r²SCAN predicts that Ti2C (dititanium carbide) (space group P-3m1) has a modulus of rigidity (G) of 53.9 GPa, a Young modulus of 144 GPa, a ν of 0.33, a ρ_calc of 4.49 g/cm³, a B of 142 GPa and an AU of 25.
r²SCAN gives Hf15Bi (space group P-6m2) (no spin) an atomic volume of 22.4 A^3/atom.
r²SCAN gives Eu2Zn2GeSi (space group P-6m2) a magnetization of 1.22 T and a spin polarization at the Fermi level of 93 %.
PBEsol gives a N_{O} center in cubic rhenium(VI) oxide (space group Pm-3m) (8.33% N) a density of states within about 0.4 eV of the Fermi energy of 0.195 states/eV per atom.
r²SCAN predicts that Ca3MgAu3 (space group Cmcm) has an unscreened Drude plasma energy of 3.99 eV, a smallest eigenvalue of the unscreened plasma frequency tensor of 2.99 eV, a lowest volume plasmon energy Ep of 4.15 eV, an above-plasmon transparency window width of 0.00 eV, a −ε1/ε2 at 633 nm of 1.1 and a solar-weighted absorptance of an optically thick sample of 27 %.
r²SCAN with HSE06 band edges gives a Zn_{Ga} center in rhombohedral gallium(III) fluoride (remark: further charges may be stable) a (0/1−) charge transition level above the VBM of 3.69 eV and a (0/1−) charge transition level below the CBM of 4.05 eV.
r²SCAN gives Ca4Zn3Ga5 (space group Pm) a second-order elastic constant C44 of 60.4 GPa, a second-order elastic constant C55 of 39.6 GPa, a second-order elastic constant C66 of 35.1 GPa, a second-order elastic constant C15 of -0.4 GPa, a second-order elastic constant C25 of -0.2 GPa and a second-order elastic constant C35 of -0.3 GPa.
r²SCAN predicts that SrRhSn4 (space group Cmcm) has an atomic volume of 25.0 A^3/atom.
r²SCAN gives Y2Co2Ga3 (space group C2/m) a second-order elastic constant C11 of 117 GPa, a second-order elastic constant C12 of 71.0 GPa, a second-order elastic constant C13 of 53.8 GPa, a second-order elastic constant C22 of 152 GPa, a second-order elastic constant C23 of 74.6 GPa and a second-order elastic constant C33 of 158 GPa.
r²SCAN predicts that 6H-Ba4Ta2O9 (space group P63/m) (at 12 GPa) has an atomic volume of 15.9 A^3/atom. As measured, Ba4Ta2O9 (P63/m) at ambient pressure has a volume of 17.83 Å³/atom (diffraction).
r²SCAN gives La5Cu4GaAl15 (space group I4mm) a free-carrier plasma frequency of 3.16 eV, a Fermi-surface rms average of vF of 6.10 ×10⁵ m/s, a bulk resistivity × electron mean free path of 32.8 ×10⁻¹⁶ Ω m², a lowest free-carrier plasma energy of 1.81 eV, a Drude plasma energy (maximum over directions) of 3.65 eV and a ρ × λ (best axis) of 24.8 ×10⁻¹⁶ Ω m².
r²SCAN+D3(BJ) predicts that a two-dimensional crystal of MgV2Cl6 (space group C2/m) (2 layers) (remark: not the ground state) has a surface ionization potential of 5.32 eV.